DFT results

| formula | space group | case | experiment | method | result |
|---|---|---|---|---|---|
| ZrGeO4 | I41/amd | temperature: 300 | - | r²SCAN | κL along the highest-κ direction at room temperature (r2SCAN, BTE) 15.57 W/mK; directionally averaged lattice thermal conductivity κl at room temperature for a monoisotopic composition (Peierls–Boltzmann equation, r2SCAN) 14.07 W/mK; τ_4ph⁻¹/τ_tot⁻¹ for heat-carrying modes (r2SCAN-BTE, T = 300 K) 5.1 %; phonon mean free path at 50% cumulative lattice thermal conductivity at room temperature (BTE, r2SCAN) 35.7 nm; κ_lat along the a axis at room temperature from the phonon Boltzmann equation in r2SCAN 12.99 W/mK; component of the lattice thermal conductivity tensor along b at room temperature (DFT-r2SCAN, BTE) 12.99 W/mK |
| Li2ZnSiS4 | Pc | - | - | r²SCAN | κL along the highest-κ direction at room temperature (r2SCAN, BTE) 8.08 W/mK |
| Ir₂HgZnIn₄ | P4₂/m, No. 84 | temperature: 300 | - | r²SCAN | κL along the highest-κ direction at room temperature (r2SCAN, BTE) 2.16 W/mK; directionally averaged lattice thermal conductivity κl at room temperature for a monoisotopic composition (Peierls–Boltzmann equation, r2SCAN) 2.09 W/mK; τ_4ph⁻¹/τ_tot⁻¹ for heat-carrying modes (r2SCAN-BTE, T = 300 K) 8.2 %; phonon mean free path at 50% cumulative lattice thermal conductivity at room temperature (BTE, r2SCAN) 39.9 nm; κ_lat along the a axis at room temperature from the phonon Boltzmann equation in r2SCAN 2.16 W/mK; component of the lattice thermal conductivity tensor along b at room temperature (DFT-r2SCAN, BTE) 2.16 W/mK |
| ordered Ga₀.₅Al₀.₅N | I-42d, No. 122 | temperature: 300 | - | r²SCAN | κL along the highest-κ direction at room temperature (r2SCAN, BTE) 106.50 W/mK; directionally averaged lattice thermal conductivity κl at room temperature for a monoisotopic composition (Peierls–Boltzmann equation, r2SCAN) 106.11 W/mK; τ_4ph⁻¹/τ_tot⁻¹ for heat-carrying modes (r2SCAN-BTE, T = 300 K) 1.8 %; phonon mean free path at 50% cumulative lattice thermal conductivity at room temperature (BTE, r2SCAN) 416.2 nm; κ_lat along the a axis at room temperature from the phonon Boltzmann equation in r2SCAN 98.31 W/mK; component of the lattice thermal conductivity tensor along b at room temperature (DFT-r2SCAN, BTE) 98.31 W/mK |
| Sc4Al4O11 | P1 | - | - | r²SCAN | κL along the highest-κ direction at room temperature (r2SCAN, BTE) 10.10 W/mK |
| dicalcium germanate | P2₁/c, No. 14 | - | - | r²SCAN | κL along the highest-κ direction at room temperature (r2SCAN, BTE) 2.51 W/mK |
| CuZn2GaS4 | I-42m | - | - | r²SCAN | κL along the highest-κ direction at room temperature (r2SCAN, BTE) 16.58 W/mK |
| YTiO₃F | C2/m, No. 12 | - | - | r²SCAN | κL along the highest-κ direction at room temperature (r2SCAN, BTE) 6.10 W/mK |
| Al₂BiP | I-42d, No. 122 | - | - | r²SCAN+rVV10 | κL along the highest-κ direction at room temperature (r2SCAN, BTE) 24.12 W/mK |
| Cs₂Zn₃S₄ | Ibam, No. 72 | - | - | r²SCAN | κL along the highest-κ direction at room temperature (r2SCAN, BTE) 1.92 W/mK |
| ZnO | P42/mnm | temperature: 300 | ZnO (P63mc): thermal conductivity 42 W/(m K) (in the basal plane, 295 K, time-domain thermoreflectance) | r²SCAN | κL along the highest-κ direction at room temperature (r2SCAN, BTE) 28.84 W/mK; directionally averaged lattice thermal conductivity κl at room temperature for a monoisotopic composition (Peierls–Boltzmann equation, r2SCAN) 27.53 W/mK; τ_4ph⁻¹/τ_tot⁻¹ for heat-carrying modes (r2SCAN-BTE, T = 300 K) 12.5 %; phonon mean free path at 50% cumulative lattice thermal conductivity at room temperature (BTE, r2SCAN) 88.8 nm; κ_lat along the a axis at room temperature from the phonon Boltzmann equation in r2SCAN 24.26 W/mK; component of the lattice thermal conductivity tensor along b at room temperature (DFT-r2SCAN, BTE) 24.26 W/mK |
| Cu₂TiSe₃ | C2/m, No. 12 | - | - | r²SCAN+rVV10 | κL along the highest-κ direction at room temperature (r2SCAN, BTE) 3.26 W/mK |